Formula  Space group  System  measured  Functional  Remark  top zone-centre optical mode [cm^-1]
orthorhombic ZnPdPtZr  Imm2  in the unit cell of ZrPtNiZn  -  DFT-r2SCAN  without LO-TO splitting  215
MgBeSe2  I-42d  -  -  PET-OMAD-S (machine-learned potential)  without LO-TO splitting  502
β-WB  Cmcm  -  -  DFT-PBEsol  without LO-TO splitting  677
triclinic InSeO4H  P-1  -  -  DFT-r2SCAN  without LO-TO splitting  3673
cubic Hf3SiO8  P-43m  -  -  DFT-r2SCAN  without LO-TO splitting  829
cubic HgSr  Pm-3m  -  -  DFT-PBEsol  without LO-TO splitting  91
tetragonal MnMg4Se5  I-4  -  -  r²SCAN+rVV10  without LO-TO splitting  298
cubic GaCoRuHf  F-43m  -  -  DFT-r2SCAN  without LO-TO splitting  230
monoclinic W2Cr  C2/m  -  -  DFT-HSE06  without LO-TO splitting  312
orthorhombic CrB4  Immm  -1.6% strain applied along the [100] axis  -  DFT-HSE06  without LO-TO splitting  1018
NaScBi2O6  R3  -  -  r²SCAN+D3(BJ)  without LO-TO splitting  571
hexagonal CuNiSr2P2  P-6m2  -  -  DFT-PBEsol  without LO-TO splitting  311
LuZn3P3  P63/mmc  -  -  DFT-HSE06  without LO-TO splitting  369
alpha-nitrogen (N)  -  at p = 3 GPa  N2 (Pa-3) at ambient pressure: highest zone-centre phonon = 2328 cm⁻¹ (Raman)  r²SCAN+D3(BJ)  without LO-TO splitting  2429
tetragonal CoTa8  I4/mmm  -  -  SevenNet-l3i5 (machine-learned potential)  without LO-TO splitting  203
monoclinic Zn3HgSSe3  Cm  -  -  PET-OMat-S (machine-learned potential)  without LO-TO splitting  277
trigonal In3Ni2  P-3m1  -  -  DFT-PBEsol  without LO-TO splitting  214
Pd5Sn7  I4mm  -  -  SevenNet-l3i5 (machine-learned potential)  without LO-TO splitting  180
Ca2CdO3  Immm  -  -  DFT-PBEsol  without LO-TO splitting  410
trigonal PtReS3Se  P3m1  -  -  rVV10  without LO-TO splitting  323
monoclinic Ag3O8C2  P21/c  -  -  PBEsol+U  without LO-TO splitting  1493
Ba3Rh2RuO9  R3m  -  -  DFT-r2SCAN  has imaginary modes; without LO-TO splitting  679
cubic CdMn4Nb  F-43m  -  -  DFT-PBEsol  without LO-TO splitting  321
tetragonal ZnSc6GeN8  P-42m  -  -  DFT-PBEsol  without LO-TO splitting  686
zircon-type VScO4  -  -  highest zone-centre phonon = 914.2 cm⁻¹ (powder, Raman)  MACE-MPA-0 (machine-learned potential)  without LO-TO splitting  899
tetragonal PdRu4Si5  P4/mmm  -  -  DFT-PBEsol  without LO-TO splitting  469
Ti2SiC  P4/mmm  -0.5% uniaxial strain along [100]  -  DFT-r2SCAN  without LO-TO splitting  546
tetragonal Al5CuTi2  P4/mmm  -  -  PET-OMAD-S (machine-learned potential)  without LO-TO splitting  343
triclinic PdB2S4O16  P-1  -  -  r²SCAN+rVV10  without LO-TO splitting  1394
InO  I4/mmm  -  -  DFT-r2SCAN  without LO-TO splitting  529
orthorhombic Sn5Ir2Ba  Immm  -  -  MACE-MPA-0 (machine-learned potential)  without LO-TO splitting  267
rhombohedral Ti6HfBa7O21  R3  -  -  DFT-r2SCAN  without LO-TO splitting  772